{"compound": "Te2O5", "space_group": "P21, #4", "method": "HSE06", "computed lowest direct bandgap [eV]": 3.37}
{"compound": "Pt", "space_group": "Fm-3m, #225", "method": "r²SCAN", "Drude plasma energy [eV]": 8.9, "root-mean-square Fermi velocity [×10⁶ m/s]": 0.48, "N_↑(E_F) + N_↓(E_F) [per eV per atom]": 2.02, "electron-phonon interaction constant λ_el-ph": 0.61, "transport e-ph coupling strength (λ_tr)": 0.67, "phonon energy at 50% of the integrated transport EPC strength λ_tr [meV]": 11, "expt.": "plasma energy = 5.15 eV (Drude fit by eye to infrared optical constants), electron–phonon coupling constant = 0.6 (empirical, from tunnelling, Tc and specific heat)"}
{"compound": "FePd2Ag intermetallic", "space_group": "R3m, #160", "method": "r²SCAN", "saturation magnetization [T]": 0.72, "electron spin polarisation at ε_F [%]": -52}
{"compound": "LaNi2(111) [Fd-3m] deposited on MgPd(111) [Pm-3m]", "method": "r2SCAN+rVV10", "minimum distance across the interface d_min [Å]": 2.49}
{"compound": "InCdVBr6 (indium cadmium vanadium bromide)", "space_group": "P312, #149", "method": "HSE06", "minimum optical phonon frequency ω_min at the Γ point (imaginary modes negative) [1/cm]": 26.02}
{"compound": "Al3InSi2S2", "space_group": "C2, #5", "method": "GGA-PBEsol", "directionally averaged hole effective mass (harmonic mean) [m_e]": 0.628, "VRH shear modulus G [GPa]": 29.69, "Young's modulus E in the Hill approximation [GPa]": 77.19, "frequency of the highest optical mode at Γ in the computed cell [1/cm]": 465.4, "energy of mixing ΔE_mix (reference states: Al2SiS and In2SiS, both in space group I-42d) [meV per atom]": -4.358, "Voigt-Reuss-Hill Poisson ratio ν_VRH": 0.300}
{"compound": "OsSbSe", "space_group": "P21/c, #14", "system": "Cl dopant on a Se site, in the growth that favours it most", "method": "r2SCAN with HSE06 band edges", "energy of formation for net charge +1 with the electron chemical potential at the VBM [eV]": 1.07, "energy of formation for net charge 0 with the electron chemical potential at the VBM [eV]": 2.12, "energy of formation for net charge -1 with the electron chemical potential at the VBM [eV]": 3.35, "energy of formation for net charge -2 with the electron chemical potential at the VBM [eV]": 5.28, "energy of formation for net charge -3 with the electron chemical potential at the VBM [eV]": 7.34}
{"compound": "Ba2Se3S", "space_group": "P1, #1", "method": "r2SCAN+rVV10 shifted to the HSE06 gap", "refractive index at 589 nm normal to the ab plane": 2.25, "real part of the refractive index at 589 nm with the electric field 21° off the a axis": 2.47, "real part of the refractive index at 589 nm with the electric field 6° off the b axis": 3.91}
{"compound": "CaLaCoNbO6", "space_group": "Pc, #7", "method": "r2SCAN+U", "per-axis rms displacement of Ca atoms from equilibrium at 298 K [Å]": 0.089, "per-axis rms displacement of La atoms from equilibrium at 298 K [Å]": 0.078, "per-axis rms displacement of Co atoms from equilibrium at 298 K [Å]": 0.069, "per-axis rms displacement of Nb atoms from equilibrium at 298 K [Å]": 0.062, "per-axis rms displacement of O atoms from equilibrium at 298 K [Å]": 0.085}
{"compound": "Sr2Ag2PAs", "space_group": "P-6m2", "system": "at 1 GPa", "method": "HSE06", "volume change [%]": -1.812}
{"compound": "V2WRu5 intermetallic", "space_group": "Pbam, #55", "method": "r²SCAN", "density of states at the Fermi energy [per eV per atom]": 0.46}
{"compound": "CaLaCuZn intermetallic", "space_group": "F-43m, #216", "method": "r²SCAN", "elastic stiffness C11 [GPa]": 78.8, "elastic stiffness C12 [GPa]": 32.7, "elastic stiffness C44 [GPa]": 25.9}
{"compound": "PdSn4O10", "space_group": "Pmn21", "method": "r²SCAN", "heat of formation [eV/atom]": -1.57}
{"compound": "BaGa2GeSe6", "space_group": "P1", "method": "HSE06", "heat of formation [eV/atom]": -0.96}
{"compound": "Ag12Au3In intermetallic", "space_group": "P4/mmm, #123", "method": "r²SCAN", "occupation n_4d per Ag atom": 9.9, "band center ε_4d − E_F of occupied Ag states [eV]": -4.81, "occupation n_5d per Au atom": 9.8, "band center ε_5d − E_F of occupied Au states [eV]": -4.29, "occupation n_5s per In atom": 1.4, "band center ε_5s − E_F of occupied In states [eV]": -5.96}
{"compound": "IGZO(11-20) [R3m] deposited on magnesium antimonide (10-11) [P-3m1]", "method": "r2SCAN+rVV10", "work of separation [J m⁻²]": 1.54, "minimum distance across the interface d_min [Å]": 1.95, "interfacial dipole [eV]": 0.38}
{"compound": "SrSnO3", "space_group": "Cmcm", "system": "Sr vacancy", "method": "HSE06", "remark": "further charges may be stable", "(2+/0) CTL below the CBM [eV]": 3.21, "(0/1-) CTL above the VBM [eV]": 1.22, "(0/1-) CTL below the CBM [eV]": 2.91, "(1-/2-) CTL above the VBM [eV]": 1.34, "(1-/2-) CTL below the CBM [eV]": 2.79}
{"compound": "C9H16DyNaO9", "space_group": "P-1", "method": "r2SCAN+rVV10", "m_h* (DOS) [m_e]": 14, "VB effective density of states at 300 K [cm^-3]": 1.3e+21, "energy offset between the first and second valence bands [eV]": 0.00}
{"compound": "Nb5Al2C2N", "space_group": "R-3m, #166", "method": "r2SCAN+rVV10", "remark": "doubtful: it includes the strain energy of another functional's geometry", "heat of formation [eV/atom]": -0.75}
{"compound": "SrMg2Bi2 intermetallic", "space_group": "I4/mmm, #139", "method": "PBEsol+D3", "minimum optical phonon frequency ω_min at the Γ point (imaginary modes negative) [1/cm]": 61.75}
{"compound": "Zr2Ni4ZnAl intermetallic", "space_group": "P-3m1, #164", "system": "(10-10) facet, 3.5 Å film", "method": "r²SCAN", "electronic density of states near the Fermi level (within about 0.2 eV) [states/eV per atom]": 0.842}
{"compound": "β″-MgAl3", "method": "r²SCAN", "compression modulus [GPa]": 75}
{"compound": "ScNbCo intermetallic", "space_group": "C2/m, #12", "method": "r²SCAN", "plasma energy ħω_p [eV]": 2.36, "root-mean-square Fermi velocity [×10⁵ m/s]": 2.20, "product of electrical resistivity ρ and carrier mean free path λ [×10⁻¹⁶ Ω m²]": 20.9, "plasma frequency along the direction where it is lowest [eV]": 2.00, "maximum Drude plasma frequency [eV]": 2.61, "figure of merit ρλ along the optimal transport axis [×10⁻¹⁶ Ω m²]": 17.8}
{"compound": "Cs2FeBrF6", "space_group": "I4/mmm, #139", "system": "spins alternating (001) planes", "method": "HSE06", "net magnetization [μB/atom]": 0.00}
{"compound": "alpha-V2O5", "system": "+0.5% biaxial strain in the (001) plane", "method": "HSE06+BSE", "lowest direct exciton binding energy [eV]": 1.198, "lowest optically allowed excitonic transition energy [eV]": 2.947}
{"compound": "MoO3 (molybdenum oxide)", "space_group": "Pc, #7", "method": "r2SCAN+rVV10", "m_h* (DOS) [m_e]": 4.8, "VB effective density of states at 300 K [cm^-3]": 2.6e+20, "energy offset between the first and second valence bands [eV]": 0.45}
{"compound": "Rb6BaCa4Zr3O14", "space_group": "C2/m, #12", "method": "r2SCAN+U ΔSCF, scaled to measurement", "estimated E_abs (Ce³⁺, lowest 4f→5d) [eV]": 1.96}
{"compound": "C15 ZrCo2", "space_group": "Fd-3m", "system": "(100) surface", "method": "r²SCAN", "γ_surf [J m⁻²]": 2.35}
{"compound": "Y4AsTeSe2", "space_group": "P2/m, #10", "method": "r2SCAN+rVV10", "elastic stiffness C44 [GPa]": 64.5, "elastic stiffness C55 [GPa]": 64.2, "elastic stiffness C66 [GPa]": 46.7, "elastic stiffness C15 [GPa]": -25.4, "elastic stiffness C25 [GPa]": 26.0, "elastic stiffness C35 [GPa]": 1.3}
{"compound": "amorphous Si3N4", "system": "interstitial N", "method": "HSE06", "remark": "this method missed its lab check in oxides; a learned potential made the glass; only 2 of 6 sites gave a value", "σ of the vertical level E − E_V over sites, q = -3 → -2 [eV]": 0.58}
{"compound": "Ag2CdSiTe4", "space_group": "I-42m, #121", "method": "PET-OMAD-S+D3(BJ) (machine-learned potential)", "minimum optical phonon frequency ω_min at the Γ point (imaginary modes negative) [1/cm]": 29.31, "mean phonon thermal conductivity κ_ph at a temperature of 300 K [W/mK]": 0.645, "κ_L perpendicular to c at 300 K [W/mK]": 0.678, "phonon thermal conductivity along the c-axis at 300 K [W/mK]": 0.579, "Tr(κ_L)/3 at 300 K with zero isotopic mass variance [W/mK]": 0.648}
{"compound": "NaLiY2F8 (sodium lithium yttrium fluoride)", "space_group": "Cmcm, #63", "system": "p-type carriers", "method": "HSE06 with spin–orbit coupling", "300 K Seebeck coefficient when doped to 1e+18 carriers per cubic centimeter [uV/K]": 703, "300 K Seebeck coefficient when doped to 1e+19 carriers per cubic centimeter [uV/K]": 505, "300 K Seebeck coefficient when doped to 1e+20 carriers per cubic centimeter [uV/K]": 312, "300 K Seebeck coefficient when doped to 1e+21 carriers per cubic centimeter [uV/K]": 146}